DFT results

SrIn2O4 [R-3m, No. 166] was studied in HSE06+D3, where its computed band gap E_g equals 2.36 eV. As measured, SrIn2O4 (tunnel structure, Pnma) has a band gap of 3.6 eV.

Rb3AgPd2F9 [P-3m1, No. 164] was studied in r²SCAN, where its computed band gap E_g equals 0.00 eV.

Within r2SCAN+U, CaAc2CoO6 [P2_1/c, No. 14] is found to have a computed band gap E_g of 2.04 eV.

Within r²SCAN, MnOs3 [P6_3/mmc, No. 194] is found to have a computed band gap E_g of 0.00 eV.

Within TASK, ZrTiSe2H2Br2 [R3m, No. 160] (-2.25% (0001) biaxial strain, out-of-plane dimension fixed) is found to have a computed band gap E_g of 1.68 eV.

Ca2NiMoO6 [Cmc2_1, No. 36] was studied in r2SCAN+U, where its computed band gap E_g equals 1.36 eV.

NaAlSe2 [C2/c, No. 15] ((001) plane strained biaxially by -0.8%) was studied in r²SCAN, where its computed band gap E_g equals 3.30 eV.

Within optB88-vdW, Na2PdH6 [Fm-3m, No. 225] (+1% strain applied along the [001] axis) is found to have a computed band gap E_g of 2.88 eV.

Within r2SCANh, HfS3 [P2_1/m, No. 11] is found to have a computed band gap E_g of 1.99 eV. Experimentally, HfS3 (P21/m) has a band gap of 1.95 eV.

Within HSE, RbAgScBr5 [C2/c, No. 15] is found to have a computed band gap E_g of 3.50 eV.

SrLa2Si6 [P6/mmm, No. 191] was studied in r²SCAN, where its computed band gap E_g equals 0.00 eV.

VRuGa [I4mm, No. 107] was studied in HSE, where its computed band gap E_g equals 0.00 eV.

Within TPSSh, Sr2SeTe [R-3m] is found to have a computed band gap E_g of 2.41 eV.

BaSeBr [Immm, No. 71] (-1.5% strain applied along the [010] axis) was studied in HSE, where its computed band gap E_g equals 2.54 eV.

Within GGA-PBEsol, Ir2ZnAl [I4/mmm, No. 139] is found to have a computed band gap E_g of 0.00 eV.

KF2H [P6_3/mmc, No. 194] was studied in GW (G0W0@PBE), where its computed band gap E_g equals 11.08 eV.

Within r²SCAN, a (11-20) slab of CoCuSn4 (≈9-Å-thick layer, film plane {110} in the underlying cubic frame, outermost Sn exchanged for In) is found to have a computed band gap E_g of 0.00 eV.

WPtNi2Al4 [R3m, No. 160] (+0.75% strain applied along the [11-20] axis) was studied in HSE, where its computed band gap E_g equals 0.00 eV.

CoNiAs [P-62m, No. 189] was studied in HSE, where its computed band gap E_g equals 0.00 eV.

Within HSE, DySCl [P21/c] (remark: 4f levels left out) is found to have a computed band gap E_g of 3.76 eV.

The (001) surface of NiVO4 [C2/m] (18.0 Å film) was studied in HSE (remark: doubtful), where its computed band gap E_g equals 0.92 eV.

Within GW (G0W0@r2SCAN), RhBO3 [R-3c] (start: r²SCAN) is found to have a computed band gap E_g of 2.86 eV.

Within HSE, YAsO4 [P2_1/c, No. 14] is found to have a computed band gap E_g of 6.13 eV.

Within HSE, SrYScTe4 [Pnma] is found to have a computed band gap E_g of 1.23 eV.

Cs2PdSe2 [Immm, No. 71] was studied in r2SCANh, where its computed band gap E_g equals 1.77 eV.

CaGe2P2 [R-3m, No. 166] was studied in HSE, where its computed band gap E_g equals 0.00 eV.

Within GGA-PBEsol, ZnGa2SnN4 [I-42m, No. 121] (with the lattice vectors of ZnGa2GeN4) is found to have a computed band gap E_g of 1.06 eV.

BaSrCu2O8 [P1, No. 1] was studied in MN15, where its computed band gap E_g equals 4.09 eV.

Within r2SCAN+rVV10, BiVS3 [Pnma, No. 62] is found to have a computed band gap E_g of 0.56 eV.

Within HSE, LaCd2ZnP3 [Cmcm, No. 63] is found to have a computed band gap E_g of 1.33 eV.

Within r²SCAN, Co2MnSi [Cmcm, No. 63] is found to have a computed band gap E_g of 0.00 eV. As measured, Co2MnSi (full-Heusler, Fm-3m) has a band gap of 0 eV (metallic, no gap).

La2Rh4CoAs3 [P-4m2, No. 115] was studied in GGA-PBEsol, where its computed band gap E_g equals 0.00 eV.